Task: estimate the DFT-r2SCAN result for the Cr-Rh compound Cr₂Rh₅ (C2/c).
Answer: Cr-3d N(E_F) per eV per Cr atom 0.95 and Rh-4d N(E_F) per eV per Rh atom 1.03

Task: estimate the r²SCAN+rVV10 result for a film of Cu(001) on ZnF₂(110) (remark: this method failed a lab check: a work of adhesion's change between two substrates).
Answer: work of separation 0.78 J/m², metal–substrate work of adhesion W_a (not exceeding 2σ_metal) 0.78 J/m² and contact angle (CA) 128 degrees

Task: estimate the DFT-r2SCAN result for the Cs-Rb-K-Au compound CsRb₂KAu₄ (R-3m).
Answer: unsigned quadrupole coupling constant (QCC) of Rb 1.02 MHz, highest nuclear quadrupole resonance frequency of rubidium 0.512 MHz, V_zz at the K nucleus -0.124 ×10²¹ V/m², asymmetry parameter of the electric field gradient at K 0.00, unsigned quadrupole coupling constant (QCC) of K 0.181 MHz and highest nuclear quadrupole resonance frequency of potassium 0.090 MHz

Q: What does r²SCAN+SOC give for the (100) facet of Ca-Pd-Au compound Ca₂Pd₂Au₃ (C2/m) (13.4 Å thick)?
A: The surface formation energy is 0.94 J/m².

Q: What does DFT-r2SCAN give for HeLu₂Hf₂O₇ (Fd-3m)?
A: The ε_∞ (r2SCAN) is 4.22.

Q: What does DFT-r2SCAN give for RaHf(PO₄)₂ (C2/m)?
A: The E_above_hull is 0.0 meV/atom, the crystal binding energy relative to isolated atoms is 6.20 eV atom⁻¹, the volumetric mass density is 5.32 g/cm3 and the formation energy with SOC is -3.088 eV atom⁻¹.

Task: estimate the DFT-r2SCAN result for a random alloy of Ga0.633Ir0.367As (F-43m).
Answer: enthalpy of formation -0.18 eV atom⁻¹

Task: estimate the r²SCAN + SOC result for the Fe-Pd-Au compound FePd₄Au₃ (P4/mmm).
Answer: MAE density -0.98 MJ/m³, magneto-crystalline anisotropy energy E_MCA -0.76 meV per magnetic atom and spin contribution to the magnetization 0.36 T

Task: estimate the DFT-r2SCAN result for V₃AsN (Cmcm).
Answer: shear modulus 80.6 GPa, modulus of elasticity in tension 207 GPa, lateral contraction ratio ν 0.28, volumetric mass density 6.62 g/cm3, bulk modulus 150 GPa and A^U 1.0

Task: estimate the DFT-r2SCAN result for YAgW₂O₈ (yttrium silver tungsten oxide) (C2/m).
Answer: E_above_hull 0.0 meV/atom, crystal binding energy relative to isolated atoms 6.28 eV atom⁻¹, volumetric mass density 7.55 g/cm3 and formation energy with SOC -2.462 eV atom⁻¹

Task: estimate the DFT-HSE06 result for Mn3AuN (P-4m2).
Answer: maximum local spin moment 4.084 μ_B

Q: What does r²SCAN + SOC give for electrons in the conduction band of 2H-germanium (remark: The undoped crystal's own electrons and holes change the coefficient by 10 μV/K or more up to 10¹⁸ per cm³ at 300 K, up to 10¹⁹ at 600 K and up to 10¹⁹ at 900 K, and the second set's often at heavier doping and lower temperature too. Those values hang on the gap, and on giving electrons and holes the same relaxation time. r2SCAN can close a real gap. HSE06 gives these bands a gap of 0.29 eV)?
A: The peak τ-scaled power factor σS²/τ at 300 K under the constraint abs(S) ≥ 100 μV K⁻¹ is 2.6 ×10¹⁰ W/(m K² s).

Task: estimate the DFT-r2SCAN result for the Ba-Hg compound BaHg₈ (C2/m).
Answer: magnetic moment 0.00 μB/atom

Task: estimate the r²SCAN+rVV10 result for La5SiTe4 (I4/m).
Answer: centroid of the occupied Te 5s PDOS (E_F = 0) -12.09 eV, per-atom electron population of the occupied Te(5p) states 4.4 and centroid of the occupied Te 5p PDOS (E_F = 0) -3.83 eV

Q: What does DFT-r2SCAN give for HfZrRh2Cu2In2 (P-4m2)?
A: The unsigned quadrupole coupling constant (QCC) of Cu is 1.44 MHz and the highest nuclear quadrupole resonance frequency of copper is 0.816 MHz.

Q: What does r²SCAN+rVV10 shifted to the HSE06 gap give for SnS (stannous sulfide) (Cmcm)?
A: The n_∞ is 2.76, the high-frequency dielectric constant is 7.64, the real part of the complex refractive index at 589 nm is 3.17, the long-wavelength refractive-index anisotropy is 0.567, the double refraction for 589 nm light is 0.832 and the threshold energy for direct absorption of 1 per micrometer is 2.13 eV.
Measurements on SnS (Pnma) find an electronic permittivity of 19 (single crystal, along b, 300 K, oscillator fit to polarised far-infrared reflectivity). Measurements on SnS (orthorhombic) find a refractive index of 3.6 (single crystal, infrared, extrapolated to zero wavelength, excluding lattice and free-carrier parts, infrared reflection).

Task: estimate the r²SCAN+rVV10 result for BiIrTe (bismuth iridium telluride) (P2₁/c).
Answer: worst-axis resistivity scaling figure of merit ρ_0 × λ 117 ×10⁻¹⁶ Ω m²

Q: What does r²SCAN with HSE06 band edges give for Li on Sr's site in SrCa5O6 (C2/m)?
A: The full width at half maximum of the emission band at 300 K for electron capture at charge 0 is 0.60 eV.

Q: What does DFT-r2SCAN give for Ta3VS6 (P6322)?
A: The V_zz at the V nucleus is 1.56 ×10²¹ V/m², the asymmetry parameter of the electric field gradient at V is 0.09, the unsigned quadrupole coupling constant (QCC) of V is 1.96 MHz, the highest nuclear quadrupole resonance frequency of vanadium is 0.420 MHz, the V_zz at the S nucleus is 2.42 ×10²¹ V/m² and the asymmetry parameter of the electric field gradient at S is 0.10.

Task: estimate the DFT-r2SCAN result for La2Rh4As3P (P-4m2).
Answer: average Bader charge of La 1.60 e, average Bader charge of Rh -0.44 e, average Bader charge of As -0.33 e and average Bader charge of P -0.42 e

Q: What does r²SCAN+rVV10 give for Ag2GaTeSe4 (P1)?
A: The bandwidth of hyperbolic dispersion is 0.11 eV and the interband ε_2 averaged over 800–2500 nm is 7.1.

Task: estimate the DFT-r2SCAN result for the Nb-Mn-Co-Ga compound NbMnCoGa (I-4m2).
Answer: magnetic moment 0.00 μB/atom

Q: What does DFT-r2SCAN give for CaMgTi₂O₆ (calcium magnesium titanium oxide) (R3)?
A: The E_above_hull is 33 meV/atom, the crystal binding energy relative to isolated atoms is 6.33 eV atom⁻¹ and the volumetric mass density is 3.84 g/cm3.

Task: estimate the r²SCAN+U result for CoNb₃(PO₄)₆ (P1).
Answer: fully spin-polarised energy range at the top of the valence band 0.02 eV and conduction band edge splitting ΔE_c between spin channels 1.49 eV

Task: estimate the DFT-r2SCAN result for the (301) surface of CsRh3O6 (C2/m).
Answer: surface formation energy 0.87 J/m²

Task: estimate the DFT-r2SCAN result for Sc4SiTe3 (I4/mmm).
Answer: elastic constant C11 170 GPa, elastic constant C12 23.9 GPa, elastic constant C13 26.0 GPa, elastic constant C33 123 GPa, elastic constant C44 29.8 GPa and elastic constant C66 31.9 GPa

Q: What does DFT-r2SCAN give for the Ba-Tl compound Ba₆Tl₅ (Immm)?
A: The V/N is 42.2 Å³ per atom.

Task: estimate the rMS-RPBEl result for TaPtNi2 (I4/mmm).
Answer: computed E_gap 0.00 eV

Q: What does DFT-r2SCAN give for Ir₃Ge₇ (iridium germanide) (Im-3m)?
A: The √⟨u²⟩ per Cartesian component for Ir at 298 K is 0.054 Å and the √⟨u²⟩ per Cartesian component for Ge at 298 K is 0.070 Å.

Task: estimate the GFN1-xTB (tight binding) result for SnSi₆C (Pm) (biaxial ε_∥ = -1.5%, (100) plane) (remark: without LO-TO splitting).
Answer: ω_max(Γ) 623 1/cm

Task: estimate the r²SCAN50 result for Cs₄Au₂BiSb (cesium gold bismuth antimonide) (Amm2).
Answer: computed E_g (direct) 3.492 eV

Q: What does DFT-r2SCAN give for ordered SrGa₂.₅Al₁.₅ (P-4m2)?
A: The average Bader charge of Sr is 1.36 e, the average Bader charge of Ga is -0.67 e and the average Bader charge of Al is 0.22 e.